Simulation summary

r2SCAN+rVV10 predicts that I4mm BaSrTi$_2$O$_6$(110) [perovskite (100)] on top of P-4m2 AlGaAs$_2$(001) [zincblende (100)] has a minimum interfacial distance of 1.87 Å.
r2SCAN gives LaMg2Ge (P4/mmm) an elastic stiffness constant C$_{11}$ of 96.8 GPa, an elastic stiffness constant C$_{12}$ of 53.7 GPa, an elastic stiffness constant C$_{13}$ of 21.5 GPa, an elastic stiffness constant C$_{33}$ of 71.9 GPa, an elastic stiffness constant C$_{44}$ of 36.2 GPa and an elastic stiffness constant C$_{66}$ of 55.1 GPa.
r2SCAN gives RbSr$_2$AsI$_2$ (Pmmn) a ρ of 4.09 g/cm3, an energy above the convex hull of competing phases of 62 meV atom⁻¹ and a cohesive energy of the solid of 3.27 eV/atom.
r2SCAN gives Tb$_2$Cu(SO$_4$)$_2$(OH)$_4$ (P2$_1$/c) (at 300 K) a third-order force as a percentage of the second-order force for classical thermal displacements of 15.
HSE06+SOC predicts that p-type carriers in Ag$_2$Sc$_2$HfS$_6$ (P-31m) has a thermopower at 900 K for a doping level of 1e+18 cm⁻³ of 731 μV/K, a thermopower at 900 K for a doping level of 1e+19 cm⁻³ of 533 μV/K, a thermopower at 900 K for a doping level of 1e+20 cm⁻³ of 336 μV/K and a thermopower at 900 K for a doping level of 1e+21 cm⁻³ of 143 μV/K.
r2SCAN gives CrAsSe (P2$_1$3) a largest phonon frequency in the Brillouin zone of 273 cm⁻¹, an average phonon frequency ⟨ω⟩ of 189 cm⁻¹, a Debye temperature from the first moment of the phonon density of states of 363 K, a largest gap in the phonon spectrum of 45 cm⁻¹, a vibrational zero-point energy of 35.1 meV atom⁻¹ and a constant-volume specific heat capacity at 298 K of 0.337 J/(g K).
r2SCAN+rVV10 gives P4$_2$/mnm TiO$_2$(100) on top of Fm-3m CaO(100) a W$_{sep}$ of 0.374 J m-2, a minimum interfacial distance of 2.50 Å and a potential step due to the interface dipole of 0.888 eV.
LDA gives aluminum tetraoxycarbide (Al$_4$CO$_4$) (Cmc2$_1$) (+6.75% shear strain between [010] and [100]) an electron effective mass m* of 0.39 m_0.
r2SCAN predicts that Y3Cu4Si2 (C2/m) has an imaginary part of the dielectric constant due to interband transitions at 0.5 eV of 34, an imaginary part of the dielectric constant due to interband transitions at 0.75 eV of 36, an imaginary part of the dielectric constant due to interband transitions at 1 eV of 47, an imaginary part of the dielectric constant due to interband transitions at 1.25 eV of 42, an imaginary part of the dielectric constant due to interband transitions at 1.5 eV of 27 and an imaginary part of the dielectric constant due to interband transitions at 2 eV of 11.
r2SCAN predicts that Sc incorporated on the Al site in non-crystalline O$_{63.64}$Zr$_{18.18}$Al$_{18.18}$ (mean over sites, Fermi level at the valence band's top, against hcp Sc and fcc Al) (remark: the same calculation in HSE06 failed its lab check; a learned potential made the glass) has a formation energy in charge state +1 of -0.90 eV, a formation energy in charge state 0 of -0.78 eV and a formation energy in charge state -1 of 3.06 eV.
r2SCAN predicts that Sc4NiCu2Al (R-3m) has a bulk modulus of 96 GPa.
AMSET without the carriers' screening of phonons (r2SCAN's bands fitted to HSE06's, with spin-orbit coupling) predicts that AgAuSb$_2$Te$_2$ (Cc) (temperature: 300, bands: hse06, carriers: holes, doping: 19) has a Fröhlich scattering rate for holes in the pristine material at 300 K of 6.9 per ps and a S (AMSET, p = 10¹⁹ cm⁻³, T = 300 K) of 318 μV/K.
r2SCAN predicts that scheelite-type sodium lanthanum tungstate (I-4) has an electron effective mass m* of 2.40 m_0.
MACE-MPA-0 (machine-learned potential) gives PbTi$_4$O$_9$ (C2) (on the lattice of PbGe4O9) a lowest Γ-point phonon frequency excluding acoustic modes (imaginary reported as negative) of 24.99 cm⁻¹.
r2SCAN+rVV10 predicts that Mn$_6$CN$_2$ (I4$_1$/amd) has a site magnetic moment (max.) of 3.25 μ_B, a μ_0M_s of 0.00 T, an unsigned degree of spin polarisation at E$_F$ of 0.00 % and a lowest energy among non-FM spin configurations, referenced to FM of -128.7 meV per magnetic atom.
r2SCAN+rVV10 gives CsErZnTe$_3$ (Cmcm) a modulus of rigidity of 15 GPa and an elastic modulus (E) of 38 GPa.
r2SCAN predicts that Ni$_4$RhGa$_5$ (P4/mmm) has a shortest Ni–Ga distance of 2.49 Å and a shortest Rh–Ga distance of 2.59 Å.
GFN1-xTB (tight binding) predicts that Ru$_9$Al (P-6m2) (-1.5% biaxial strain in the (11-20) plane) has a strain energy of 7.752 meV atom⁻¹ and a mean in-plane stress σ$_∥$ (positive = tensile) of -6.675 GPa.
r2SCAN predicts that InOF (Fddd) has a bulk modulus of 159 GPa.
r2SCAN gives CrB-type ThRu a n(Th 6d) per atom summed over filled states of 2.7, an occupied Th 6d band centre relative to E$_F$ of -2.29 eV, a n(Th 5f) per atom summed over filled states of 0.6, an occupied Th 5f band centre relative to E$_F$ of -1.61 eV, a n(Ru 4d) per atom summed over filled states of 7.4 and an occupied Ru 4d band centre relative to E$_F$ of -2.08 eV.
HSE06 gives Ge incorporated on the P sublattice in ZnSnP$_{14}$ (Pnma) (site 8d at 0.02 0.58 0.85) a charge-state transition level (0/1+) referenced to the VBM of 0.18 eV, a charge-state transition level (0/1+) under the CBM of 1.71 eV, a charge-state transition level (1-/0) referenced to the VBM of 0.51 eV and a charge-state transition level (1-/0) under the CBM of 1.37 eV.
DD-RSH-CAM gives hexagonal zinc telluride (P6$_3$mc) a calculated VBM–CBM gap of 2.46 eV. Experiment gives ZnTe (P63mc) a band gap of 2.3 eV (nanostructure, micro-photoluminescence of single nanowires at room temperature).
r2SCAN predicts that Ca$_4$ZnGa$_2$ (R-3m) has a resistivity–mean free path product along the worst axis of 27.3 ×10⁻¹⁶ Ω m² and a charge-current spin polarization P$_j$ of -4 %.
r2SCAN+D3(BJ) gives CdI2-type silicon disulfide (-0.5% uniaxial strain along [11-20]) (remark: without LO-TO splitting) a top zone-centre optical mode of 582 cm⁻¹. Experiment gives unstrained SiS2 (bulk chain structure of edge-sharing tetrahedra, Ibam) a highest zone-centre phonon of 630 cm⁻¹ (Raman).
MS-B86bl gives HfNi$_2$Si$_2$ (I4/mmm) (+2% uniaxial strain along [001]) a DOS near E$_F$ (about ±0.2 eV) of 0.559 states/eV per atom, a strain energy of 2.596 meV atom⁻¹ and a σ$_{uniaxial}$ (tensile > 0) of 3.094 GPa.
r2SCAN+rVV10 gives CsI4 (P21/c) an electron effective mass along a direction 17° from [100] of 5.6 m_0 and a m$_e$* along b of 12 m_0.
r2SCAN gives Ba$_2$Rh$_5$Si$_4$ (Fmmm) an elastic stiffness constant C$_{44}$ of 55.1 GPa, an elastic stiffness constant C$_{55}$ of 80.7 GPa and an elastic stiffness constant C$_{66}$ of 34.8 GPa.
HSE06 gives CuNb$_2$Sb$_3$ (P-4m2) (+1.5% uniaxial strain along [001], other dimensions held) (remark: without LO-TO splitting) a top zone-centre optical mode of 222 cm⁻¹.
LDA gives SbSO (I4/mmm) a cell volume per atom of 17.0 Å3/atom.
r2SCAN predicts that PbBeGeO$_4$ (Cm) has an electron effective mass for density of states calculations of 2.8 m_0, a conduction-band effective DOS at 300 K of 1.2e+20 per cm³, a splitting between the lowest and second-lowest conduction bands of 1.47 eV, a hole effective mass of 1.8 m_0, a hole DOS mass m$_{dh}$ of 6.6 m_0 and a N$_V$ (300 K) of 4.3e+20 per cm³.
r2SCAN+rVV10 predicts that Ruddlesden-Popper Ba$_3$Zr$_2$S$_7$ (P4$_2$/mnm) has a dE_g/dP of -15.6 meV/GPa, a calculated band gap volume deformation potential of 1.03 eV, a calculated volume deformation potential of the minimum direct band gap of 0.80 eV and a bulk modulus B of 66.4 GPa.
r2SCAN+rVV10 gives a random alloy of CuAl0.875Ga0.125Te2 (I-42d) a ΔE$_f$ of -0.39 eV/atom.